Simulation summary

Ga3Sc5Y in P6_322, hexagonal
functional: PBE
volume: 21.5 Å³ per atom

rock-salt LaS in Fm-3m
functional: PBE+D3(BJ)
volume: 24.7 Å³ per atom
experiment: volume 24.24 Å³/atom (diffraction)

AlAuHf in F-43m, cubic
functional: r2SCAN
volume: 20.2 Å³ per atom

α-AlH3, at 10 gigapascals
functional: PBEsol
volume: 6.7 Å³ per atom
experiment: AlH3 (Pnnm) at ambient pressure: volume 9.52 Å³/atom (293 K, diffraction)

V2LiO4 in Fd-3m, cubic
functional: r2SCAN
volume: 9.9 Å³ per atom
experiment: volume 10.00 Å³/atom (295 K, diffraction)

TaKO3 in Pm-3m, cubic, (001) in-plane biaxial strain of +0.75%
functional: rev-vdW-DF2
volume: 12.8 Å³ per atom
experiment: unstrained TaKO3 (Pm-3m): volume 12.69 Å³/atom (298 K, diffraction)

cubic Laves phase Ir2Sr
functional: PBE
volume: 19.4 Å³ per atom

CdSiP2 in Pna2_1, orthorhombic
functional: r²SCAN+rVV10
volume: 21.1 Å³ per atom

PtYGe in Pnma, orthorhombic
functional: r2SCAN
volume: 19.4 Å³ per atom

RhLaSi3 in I4mm, tetragonal
functional: PBE
volume: 18.2 Å³ per atom

MgLi4P2 in R3m, rhombohedral
functional: r2SCAN
volume: 15.1 Å³ per atom

PbCs2Se2 in Pm, monoclinic
functional: r2SCAN
volume: 43.7 Å³ per atom